Computed values

HSE06+D3 gives In12SnSi11Se36 in P3m1 a mass density of 5.40 g/cm3.
r2SCAN predicts that Y₂Ta₄Al₃C₃ in C2/c, no. 15 has a plasma energy of 2.29 eV, a square root of the mean-square Fermi velocity of 2.79 ×10⁵ m/s, an electrical resistivity times electron MFP of 28.3 ×10⁻¹⁶ Ω m², a lowest plasma frequency ω_p of 2.04 eV, a maximum plasma frequency of 2.67 eV and a resistivity scaling figure of merit ρλ for the best axis of 21.7 ×10⁻¹⁶ Ω m².
In experiments on KUVO6 (P21/c), the refractive index is 1.98 (at 589 nm, middle principal value). r²SCAN shifted to the HSE06 gap gives anhydrous carnotite (KUVO₆) a refractive index n (λ → ∞) of 1.94, an ε_∞ of 3.75, a refractive index n (λ = 589 nm) of 2.00, a birefringence in the long-wavelength limit of 0.063, an optical birefringence at 589 nm of 0.049 and an Abbe number V_d of 21.
Experimentally, ZrRh3 (Pm-3m) has a = 3.927 Å. r²SCANh gives L12 ZrRh₃ a cell parameter a of 3.916 Å.
r2SCAN gives strontium lanthanum gallate in I4mm, no. 107 a linear pressure coefficient of E_g of -4.5 meV/GPa, a calculated hydrostatic deformation potential of the gap (dE_g/dlnV) of 0.70 eV, a calculated change in the smallest direct energy gap per unit volumetric strain of 0.12 eV and a bulk modulus of 155 GPa.
r2SCAN gives Cd3Be2O5 in Pm a formation energy from the elements of -1.90 eV atom⁻¹.
G0W0@r²SCAN gives Rb₂CdSiSe₄ in I-42m, no. 121 (start: r²SCAN) a smallest vertical quasi-particle gap at the G₀W₀ level with an r²SCAN reference of 4.11 eV and a r2SCAN-based G0W0 direct–fundamental gap difference of 0.00 eV.
PBEsol gives Li2Hf5B8 in P-3m1 a mass density of 9.04 g/cm3, a decomposition energy (negative if stable) of 50 meV/atom and a total DOS at the Fermi energy of 0.37 per eV per atom.
PBEsol gives Sr₂CN₂F₂ in P-3m1, no. 164 (remark: without LO-TO splitting) a highest optical phonon frequency at Γ of 2120 cm⁻¹.
r2SCAN predicts that lanthanum borogermanate in P3₁, no. 144 (remark: signs depend on the cell's orientation) has a Pockels tensor component r33 of 0.51 pm/V, a Pockels tensor component r11 of -0.48 pm/V, a Pockels tensor component r22 of -0.41 pm/V, a Pockels tensor component r51 of -0.34 pm/V, a Pockels tensor component r41 of -0.19 pm/V and a Pockels tensor component r13 of -0.10 pm/V.
r2SCAN predicts that Sc₃Cu₂In in P4/mmm, no. 123 has a per-atom electron population of the occupied Sc(3d) states of 1.9, an occupied Sc 3d band centre relative to E_F of -1.86 eV, a per-atom electron population of the occupied Cu(3d) states of 9.7, an occupied Cu 3d band centre relative to E_F of -3.37 eV, a per-atom electron population of the occupied In(5s) states of 1.2 and an occupied In 5s band centre relative to E_F of -5.98 eV.
r²SCAN+rVV10 predicts that I41/amd Sn(110) on Pmn21 Cu2MgSiSe4(010) (remark: this method failed a lab check: work of separation) has a W_sep of 0.47 J m⁻².
r2SCAN gives Ba₆MgAu₂ in Immm, no. 71 a mean Bader basin volume V_Bader of Ba of 40.4 Å³, a mean Bader basin volume V_Bader of Mg of 60.8 Å³ and a mean Bader basin volume V_Bader of Au of 43.6 Å³.
r²SCAN+U+rVV10 gives MoO(AsO₄) in P4/n, no. 85 an energy above the convex hull of 0.0 meV/atom and a mass density of 5.02 g/cm3.
r²SCAN with HSE06 band edges predicts that ErSi on top of Si(110), with Sc segregation (remark: this method failed its lab check; 4f levels left out) has an n-type Schottky barrier of 0.41 eV and a p-type Schottky barrier of 0.70 eV.
r2SCAN gives PaRuGe in P2₁/m, no. 11 a calculated band gap E_g of 0.00 eV.
PET-OMAD-S+D3(BJ) (machine-learned potential) gives BaMgGeSe₄ in P4/nbm, no. 125 an incompressibility of 28 GPa.
r2SCAN predicts that CoNi2ZnN in P4/mmm has a reflection dip wavelength λ_dip of 470 nm and a reflectivity at the bottom of the spectral dip of 35 %.
DD-r²SCANH with spin-orbit coupling predicts that CaLaGa3O7 in Cmm2 has a calculated band gap E_g of 6.42 eV.
r²SCAN+U gives Ba2La2Mn4O11 in Cmmm a √⟨u²⟩ per Cartesian component for Ba at 298 K of 0.078 Å, a √⟨u²⟩ per Cartesian component for La at 298 K of 0.067 Å, a √⟨u²⟩ per Cartesian component for Mn at 298 K of 0.060 Å and a √⟨u²⟩ per Cartesian component for O at 298 K of 0.086 Å.
B1WC gives selenium dioxide in P2₁2₁2₁, no. 19 (+1.2% shear strain between [100] and [001]) a calculated band gap E_g of 4.71 eV.
r²SCAN+U shifted to the HSE06 gap predicts that BaBi₃Fe₃TiO₁₂ in R3, no. 146 has an ordinary-ray index of refraction at a wavelength of 589 nm of 2.51 and a refractive index along the c axis at 589 nm of 2.41.
revPBE+D3 predicts that cubic perovskite cesium calcium chloride has a calculated band gap E_g of 5.68 eV.
r²SCAN with HSE06 band edges predicts that the point defect V_Ge in CaGe₄O₉ in C2, no. 5 (site 4c at 0.22 0.29 0.32, in the growth that favours it most) (remark: further charges may be stable) has an E_form at the VBM (q = +2) of 1.60 eV, an E_form at the VBM (q = +1) of 3.95 eV, an E_form at the VBM (q = 0) of 6.03 eV, an E_form at the VBM (q = -1) of 8.86 eV and an E_form at the VBM (q = -2) of 11.81 eV.